DFT results

r2SCAN predicts that tetragonal Y₂AgAu₄Al₃ (space group P4̄m2, #115) has a mean Bader charge on yttrium atoms of 1.81 e, a mean Bader charge on silver atoms of -0.31 e, a mean Bader charge on gold atoms of -2.04 e and a mean Bader charge on aluminum atoms of 1.61 e.
PET-OMat-S (machine-learned potential) predicts that tetragonal PdAuNi₂Sn₈ (space group I4/mmm, #139) has a transverse wave speed c_T in a polycrystalline solid of 1.022 km s⁻¹ and a Θ_D (elastic) of 122.0 K.
r2SCAN predicts that tetragonal Y₆ZnAl (space group I4/mmm, #139) has a max. atomic-sphere spin moment m_s of 0.36 μ_B.
r2SCAN gives hexagonal NbPtZn (space group P6₃/mmc, #194) a formation energy of -0.59 eV/atom.
HSE06 gives C on Zr's site in monoclinic ZrO2 (space group P21/c) a (+/2+) charge transition level above the VBM of 0.71 eV, a (+/2+) charge transition level below the CBM of 4.54 eV, a (0/+) charge transition level above the VBM of 0.80 eV and a (0/+) charge transition level below the CBM of 4.46 eV.
r²SCAN+rVV10 predicts that monoclinic SnSiS₃ (space group P2₁/c, #14) (at 300 K) has a 50% quantile of the κ_L-weighted phonon frequency distribution of 29 cm^-1 and a 90% quantile of the κ_L-weighted phonon frequency distribution of 389 cm^-1.
r²SCAN + SOC predicts that electrons in Ag2Al2Te3Se (space group C2) has a peak thermoelectric power factor per relaxation time at room temperature of 1.5 ×10¹⁰ W/(m K² s), a peak thermoelectric power factor per relaxation time at 600 K of 6.4 ×10¹⁰ W/(m K² s) and a peak thermoelectric power factor per relaxation time at 900 K of 16 ×10¹⁰ W/(m K² s).
r²SCAN+D3(BJ) gives orthorhombic YSeI (space group Pmmn, #59) (-3% biaxial strain in the (001) plane) a lowest zone-centre optic mode frequency (negative when imaginary) of 40.54 cm^-1.
HSE06 predicts that tetragonal CaCoCmO₄ (space group I4mm, #107) has a computed direct gap E_g^dir of 2.72 eV and a computed electronic band gap E_g with SOC included of 2.34 eV.
r²SCAN + SOC gives tetragonal ScCo₂NiC (space group P4/mmm, #123) a total spin magnetisation (μ₀M_spin) of 0.64 T.
r²SCAN+U predicts that rhombohedral ZnMnCr₂O₆ (space group R3, #146) has a conduction-band effective mass of 4.10 m0.
LDA (VWN) predicts that rhombohedral PtTe (space group R3̄m, #166) has a computed band gap E_g of 0.00 eV. In the lab, it shows a band gap of 0 eV (a metal, no gap).